HSE run on Y2C3N6 [C2/m, monoclinic], +2% uniaxial deformation along [010] finished: volume = 12.9 Å3/atom
r²SCAN run on Y2AgSi3 [Fmmm] finished: Im ε_inter at ħω = 3 eV = 15, Im ε_inter at ħω = 5 eV = 8.4
r2SCAN+rVV10 run on C12H34Cl2N2O2 [P-1, triclinic] finished: convex hull distance ΔE_hull = 93 meV/atom, E_coh = 3.98 eV atom⁻¹, mass density = 1.21 g cm⁻³
r²SCAN run on NbNi6Ge (niobium nickel germanide) [P-6m2, hexagonal] finished: real part of the dielectric constant at a wavelength of 633 nm = 1.6, imaginary relative permittivity (2nk) at 633 nm = 40
r²SCAN run on CrMnPt2 intermetallic [Pmmm, orthorhombic] finished: magnetic moment = 0.00 Bohr magnetons per atom
LDA run on TaMnAu6 intermetallic [C2/m, monoclinic] finished: density of electronic states g(E) within roughly 0.2 eV on either side of the Fermi level = 0.506 states/eV per atom, spin polarization near the Fermi level = -24.15 %, highest spin moment of any atom = 3.867 μ_B
r²SCAN run on TiVWIr intermetallic [F-43m, cubic] finished: reflectance dip wavelength = 560 nm, dip reflectance = 60 %
r2SCAN+U run on Fe2O(SO4)2 [C2/m, monoclinic] finished: convex hull distance ΔE_hull = 5 meV/atom, mass density = 3.42 g cm⁻³
SCAN run on Heusler Co2FeSn finished: magnetic moment = 1.50 Bohr magnetons per atom [measured: Co2FeSn (Fm-3m): saturation moment per atom = 1.295 μB (film, 5 K, magnetometry)]
r2SCAN+rVV10 run on Pt(111) on ScPO4(100) (zircon structure) (remark: this method failed a lab check: a work of adhesion's change between two substrates) finished: work of separation = 0.70 J/m^2, work of adhesion (capped at twice the metal surface energy) = 0.70 J/m^2, equilibrium contact angle = 132 °
HSE run on Mg3MoN4 [Pmn21], C on N's site, site 4b at 0.23 0.68 0.6 finished: (+/0) CTL above the VBM = 0.94 eV, (+/0) CTL below the CBM = 3.31 eV, (0/-) CTL above the VBM = 1.65 eV, (0/-) CTL below the CBM = 2.60 eV
PBEsol+DMFT run on TiRuSb2O8 [Amm2, orthorhombic], in the unit cell of TiRuBi2O8 finished: maximum long-time d-shell magnetic moment in the paramagnetic phase = 0.413 μ_B, largest instantaneous d-shell magnetic moment = 1.728 μ_B, effective mass enhancement = 1.229